According to hybrid DFT (HSE06), Sc3N2S [Immm] has a formation energy of -1.94 eV per atom.
At the r2SCAN+U level, MgV₂O₄ [#1] shows an elastic constant (C24) of -18.3 GPa, an elastic constant (C25) of 0.0 GPa, an elastic constant (C26) of 5.9 GPa, an elastic constant (C34) of -2.0 GPa, an elastic constant (C35) of -1.3 GPa and an elastic constant (C36) of -3.4 GPa.
According to MS-PBEl, Mg₃Ir₂Ag (1 1 0) [#123] (t_film = 4.5 Å) (remark: doubtful) has a density of states within about 0.2 eV of the Fermi level of 0.894 states/eV per atom.
At the r2SCAN+U and HSE06 level, Ca₅Co₂Sc₂O₁₂ [#5] shows a largest longitudinal e of 0.14 C/m², a largest longitudinal d of 0.9 pC/N, a largest shear d of 2.5 pC/N, a size of hydrostatic d of 0.7 pC/N, a largest longitudinal g of 8.7 mV m/N and a largest thickness coupling k2 of 0.1 %.
At the DFT (r2SCAN) level, Ca₂Ir₄SnGe₃ [#115] shows an electrons per atom (filled shells, Ir 5d) of 8.3, a band centre from the Fermi level (filled shells, Ir 5d) of -2.98 eV, an electrons per atom (filled shells, Sn 5s) of 1.4, a band centre from the Fermi level (filled shells, Sn 5s) of -8.32 eV, an electrons per atom (filled shells, Sn 5p) of 2.7 and a band centre from the Fermi level (filled shells, Sn 5p) of -4.19 eV.
According to r2SCAN+rVV10, Ba₂SnBr [#12] has an electrons per atom (filled shells, Br 4p) of 5.8 and a band centre from the Fermi level (filled shells, Br 4p) of -5.62 eV.
At the r2SCAN+U level, vanadium dioxide (VO₂) [#63] shows a largest atomic moment of 1.47 μB, a magnetisation of 0.00 T and a lead of parallel spins over the best other order of -9 meV per magnetic atom.
According to hybrid DFT (HSE06), La₃Al₂VO₉ [#12] has a calculated least direct gap of 2.75 eV.
According to DFT (r2SCAN), FeNi [#141] has a volume of 11.2 Å³ per atom. Experimentally, FeNi (P4/mmm) has a volume of 11.49 Å³/atom (diffraction).
At the PBE0 level, PdAg₂Br₆ [#162] shows a calculated band gap of 1.17 eV.
According to mBEEF, Ge(As) in In₆P₄AsSb [#156] (substituted fraction x = 1/4) (remark: doubtful: the moment doesn't fit the electron count, so bands are partly filled on this k-mesh) has a net spin moment of the cell of 0.556 μB and a largest spin moment on one atom of 0.048 μB.
At the DFT (r2SCAN) level, La₃PtSn₃ [#12] shows a magnetisation of 0.045 T and a spin polarisation at Fermi level of -45 %.